As measured, MnNiSb (F-43m) has a Debye temperature of 312 K (bulk value, inelastic neutron scattering). At the B3LYP level, C1b MnNiSb shows a Debye temperature of 311 K.
Experiment gives Ca2CuO3 (Immm) a Debye temperature of 513 K (polycrystal, calorimetric, heat capacity fit). At the HSE06 level, orthorhombic Ca2CuO3 [Immm] shows a Debye temperature of 574 K.